Computed values

According to r2SCAN meta-GGA, MgBAsO₅ [P2₁/c] has a net magnetic moment of 0.0 μB per atom.
According to r2SCAN meta-GGA, Be₂VC₂ [P6₃/mmc] (remark: the magnetic order is undecided) has a net magnetic moment of 0.2 μB per atom.
At the AM05 level, Co₂Rh(100) surface [P4/nmm] (6.5 Å thin film) shows a net magnetic moment of 1.2 μB per atom.
According to HLE17, CoYF₆ [R-3] has a net magnetic moment of 0.5 μB per atom.
At the r2SCAN meta-GGA level, Ni₂NpSi₂ [I4/mmm] shows a net magnetic moment of 0.0 μB per atom.
At the SCAN+rVV10 level, RhTaBaO₆ [P312] shows a net magnetic moment of 0.2 μB per atom.
According to r2SCAN meta-GGA, Co [Fm-3m] has a net magnetic moment of 1.8 μB per atom. As measured, it has a saturation moment per atom of 1.7 μB (fcc, bulk phase value).
According to MS1, FePtNi [I4mm] has a net magnetic moment of 1.3 μB per atom.
According to r2SCAN+U, ZnPdV2O6 [P2/m] (remark: the magnetic order is undecided) has a net magnetic moment of 0.0 μB per atom.
According to r2SCAN meta-GGA, KAu3Pb6 [P21/m] has a net magnetic moment of 0.0 μB per atom.
At the r2SCAN meta-GGA level, CuK₄Rb₁₃C₁₈O₁₈N₁₈ [P1] shows a net magnetic moment of 0.0 μB per atom.
According to r2SCAN meta-GGA, SnV₇ [I4/mmm] has a net magnetic moment of 0.1 μB per atom.
According to r2SCAN meta-GGA, ZnRhW₂ [P4/mmm] has a net magnetic moment of 0.0 μB per atom.
At the r2SCAN meta-GGA level, Al₃Cu₂Co [P4/mmm] shows a net magnetic moment of 0.1 μB per atom.
At the r2SCAN+rVV10 level, Ce₂LaK₃S₆ [C2/m] shows a net magnetic moment of 0.2 μB per atom.
According to r2SCAN meta-GGA, BaBr₂O₆ [Fdd2] has a net magnetic moment of 0.0 μB per atom.
According to HSE06 hybrid DFT, SrCoGe2O6 [C2/c] has a net magnetic moment of 0.0 μB per atom.
According to r2SCAN+U, V4O5(PO4)2 [P1] has a net magnetic moment of 0.2 μB per atom.
According to DFT (PBEsol), Co₂Pt₄WMo [C2/m] (superlattice with 2/2 periodicity) has a net magnetic moment of 0.1 μB per atom.
According to r2SCAN meta-GGA, Sc₂Br₂Cl [C2/m] has a net magnetic moment of 0.0 μB per atom.
According to r2SCAN+U+rVV10, Cr₃In₂F₈ [P-1] has a net magnetic moment of 0.0 μB per atom.
At the WC level, SnCoMnHf [F-43m] (cell parameters taken from TiMnCoSn) shows a net magnetic moment of 0.0 μB per atom.
At the AM05 level, Ni₅Ir [P-62m] (at 8 GPa) shows a net magnetic moment of 0.6 μB per atom.
According to DFT-LDA, TiFeCoSi [F-43m] (+0.75% biaxial strain in the (001) plane) (remark: doubtful: the smearing may have much effect on the result) has a net magnetic moment of 0.2 μB per atom. When unstrained TiFeCoSi (F-43m) is measured, the saturation moment per atom is 0.3108 μB (magnetometry).
At the r2SCAN meta-GGA level, InAlCo₄Fe₂ [P4/nmm] shows a net magnetic moment of 1.3 μB per atom.
At the r2SCAN-L level, GaAu₂Ti [P4/mmm] shows a net magnetic moment of 0.2 μB per atom.
At the r2SCAN+U level, Au₂MnMgO₆ [C2/c] shows a net magnetic moment of 0.0 μB per atom.
According to r2SCAN+rVV10, Ti₅Co₆Mo [Cmmm] has a net magnetic moment of 0.6 μB per atom.
At the r2SCAN meta-GGA level, Al₂Pt₉Fe [P4/mmm] shows a net magnetic moment of 0.0 μB per atom.
According to DFT (PBEsol), ZnOsHf₂ [Fm-3m] has a net magnetic moment of 0.0 μB per atom.
According to r2SCAN+rVV10, Li2BaTiSe4 [I-42m] has a net magnetic moment of 0.0 μB per atom.
According to r2SCAN meta-GGA, Gd3NbO7 [C2221] has a net magnetic moment of 0.0 μB per atom.